r2SCAN+rVV10 run on rhombohedral Y₈BTe₄Se₃ [R-3m] (remark: metallic, and in good metals electrons carry most of the heat) finished: Pugh ratio (K/G) = 1.61, longitudinal sound velocity = 4.77 km/s, transverse wave speed c_T = 2.78 km/s, mean sound velocity v_m = 3.09 km/s, Debye temperature (Θ_D) = 311 K, κ_L,min = 0.66 W m⁻¹ K⁻¹
r2SCAN meta-GGA run on tetragonal NiMg₄Sc₅ [P4/mmm] (remark: metallic, and in good metals electrons carry most of the heat) finished: Pugh ratio (K/G) = 1.93, longitudinal sound velocity = 5.77 km/s, transverse wave speed c_T = 3.19 km/s, mean sound velocity v_m = 3.56 km/s, Debye temperature (Θ_D) = 379 K, κ_L,min = 0.87 W m⁻¹ K⁻¹
r2SCAN+rVV10 run on TaTe4 [P4/mcc] (remark: metallic, and in good metals electrons carry most of the heat) finished: Pugh ratio (K/G) = 1.74, longitudinal sound velocity = 3.11 km/s, transverse wave speed c_T = 1.77 km/s, mean sound velocity v_m = 1.97 km/s, Debye temperature (Θ_D) = 190 K, κ_L,min = 0.39 W m⁻¹ K⁻¹
r2SCAN meta-GGA run on tetragonal Cr₃Sr₂As₂O₂ [I4/mmm] (remark: metallic, and in good metals electrons carry most of the heat) finished: Pugh ratio (K/G) = 1.37, longitudinal sound velocity = 5.18 km/s, transverse wave speed c_T = 3.15 km/s, mean sound velocity v_m = 3.48 km/s, Debye temperature (Θ_D) = 403 K, κ_L,min = 0.97 W m⁻¹ K⁻¹ [experiment: Debye temperature = 320.3 K (tetragonal Sr2Mn3As2O2-type, ceramic, calorimetric, relaxation calorimetry)]
r2SCAN+rVV10 run on trigonal PtTeS [P3m1] (remark: metallic, and in good metals electrons carry most of the heat) finished: Pugh ratio (K/G) = 1.59, longitudinal sound velocity = 3.55 km/s, transverse wave speed c_T = 2.07 km/s, mean sound velocity v_m = 2.30 km/s, Debye temperature (Θ_D) = 248 K, κ_L,min = 0.56 W m⁻¹ K⁻¹
r2SCAN meta-GGA run on tetragonal V₅CdRb₄O₁₅Cl [P4] finished: Pugh ratio (K/G) = 1.98, longitudinal sound velocity = 4.32 km/s, transverse wave speed c_T = 2.37 km/s, mean sound velocity v_m = 2.65 km/s, Debye temperature (Θ_D) = 301 K, κ_L,min = 0.74 W m⁻¹ K⁻¹
r2SCAN meta-GGA run on TiNi9Ge2 [P4/mmm] (remark: metallic, and in good metals electrons carry most of the heat) finished: Pugh ratio (K/G) = 2.27, longitudinal sound velocity = 6.17 km/s, transverse wave speed c_T = 3.25 km/s, mean sound velocity v_m = 3.63 km/s, Debye temperature (Θ_D) = 484 K, κ_L,min = 1.4 W m⁻¹ K⁻¹
r2SCAN meta-GGA run on VMnNi6 [P4/mmm] (remark: metallic, and in good metals electrons carry most of the heat) finished: Pugh ratio (K/G) = 2.01, longitudinal sound velocity = 6.34 km/s, transverse wave speed c_T = 3.47 km/s, mean sound velocity v_m = 3.87 km/s, Debye temperature (Θ_D) = 518 K, κ_L,min = 1.5 W m⁻¹ K⁻¹